Calculated properties

In3P2As [P3m1]
functional: PET-OMAD-S (machine-learned potential)
modulus of rigidity (Hill average): 29.36 GPa
Hill Young's modulus EH: 75.94 GPa
C11: 107.6 GPa
C12: 41.48 GPa
C13: 34.59 GPa
C33: 114.6 GPa

K4Mg4SbP3 [I4mm]
functional: PET-OMAD-S (machine-learned potential)
modulus of rigidity (Hill average): 17.74 GPa
Hill Young's modulus EH: 43.67 GPa
highest Γ-point phonon frequency of the simulation cell: 328.7 cm-1
mixing energy relative to KMgSb and KMgP in the P4/nmm structure: 16.07 meV/atom
Hill-averaged Poisson ratio: 0.231
longitudinal wave velocity of the polycrystalline aggregate: 4.535 km/s

TaMoN2 [P-6m2, #187]
functional: PET-OMat-S (machine-learned potential)
modulus of rigidity (Hill average): 184.0 GPa
Hill Young's modulus EH: 470.4 GPa
C11: 601.5 GPa
C12: 211.6 GPa
C13: 221.9 GPa
C33: 673.1 GPa

zinc-blende ZnS [F-43m]
functional: PET-OMAD-S (machine-learned potential)
modulus of rigidity (Hill average): 33.46 GPa
Hill Young's modulus EH: 87.48 GPa
C11: 102.5 GPa
C12: 62.29 GPa
C44: 47.07 GPa
Hill-averaged Poisson ratio: 0.307
experimental value: shear modulus 32.3 GPa (sphalerite, isotropic polycrystalline average), Young's modulus 75 GPa (zincblende), C11 101 GPa (zincblende, single crystal, 298 K), C12 62.7 GPa (zinc blende), C44 44.6 GPa (cubic), Poisson's ratio 0.29 (sphalerite, CVD material)

L12 PtCu3, at a pressure of 3 GPa
functional: PET-OMAD-S (machine-learned potential)
modulus of rigidity (Hill average): 63.64 GPa
Hill Young's modulus EH: 171.9 GPa
C11: 237.6 GPa
C12: 169.0 GPa
C44: 96.12 GPa
Hill-averaged Poisson ratio: 0.351

Rb2PdC2 [P-3m1, #164]
functional: DFT (PBEsol)
modulus of rigidity (Hill average): 14.94 GPa
Hill Young's modulus EH: 39.25 GPa
C11: 36.14 GPa
C12: 17.52 GPa
C13: 10.00 GPa
C33: 253.0 GPa

matlockite-type BaFI [P4/nmm]
functional: PET-OMAD-S (machine-learned potential)
modulus of rigidity (Hill average): 12.96 GPa
Hill Young's modulus EH: 33.88 GPa
C11: 48.99 GPa
C12: 21.52 GPa
C13: 25.66 GPa
C33: 29.30 GPa
experimental value: C11 55.8 GPa (sound velocities), C33 31.9 GPa (sound velocities)

ordered InSb0.25As0.25P0.5 [P-42m, #111]
functional: PET-OMat-S (machine-learned potential)
modulus of rigidity (Hill average): 26.14 GPa
Hill Young's modulus EH: 66.45 GPa
highest Γ-point phonon frequency of the simulation cell: 277.1 cm-1
mixing energy relative to In4Sb3As and In4AsP3 in the P-43m structure: 26.54 meV/atom
Hill-averaged Poisson ratio: 0.271
Vickers hardness HV from an empirical formula: 3.947 GPa

Cs2Na2Sb2O5 [Cm, #8]
functional: MACE-MPA-0 (machine-learned potential)
modulus of rigidity (Hill average): 5.87 GPa
Hill Young's modulus EH: 15.52 GPa
Hill-averaged Poisson ratio: 0.323
longitudinal wave velocity of the polycrystalline aggregate: 2.453 km/s
shear sound speed (polycrystalline): 1.254 km/s
Debye temperature (elastic): 141.7 K

WMoCAl [P3m1, #156]
functional: MACE-MPA-0 (machine-learned potential)
modulus of rigidity (Hill average): 96.07 GPa
Hill Young's modulus EH: 250.6 GPa
C11: 355.6 GPa
C12: 165.8 GPa
C13: 136.8 GPa
C33: 336.4 GPa

NbRu2Al [Fm-3m, #225]
functional: PET-OMAD-S (machine-learned potential)
modulus of rigidity (Hill average): 125.8 GPa
Hill Young's modulus EH: 319.1 GPa
C11: 402.4 GPa
C12: 143.5 GPa
C44: 123.4 GPa
Hill-averaged Poisson ratio: 0.269

CaCl2 [Fm-3m, #225]
functional: PET-OMAD-S (machine-learned potential)
modulus of rigidity (Hill average): 14.71 GPa
Hill Young's modulus EH: 39.58 GPa
C11: 91.61 GPa
C12: 18.04 GPa
C44: 7.08 GPa
Hill-averaged Poisson ratio: 0.345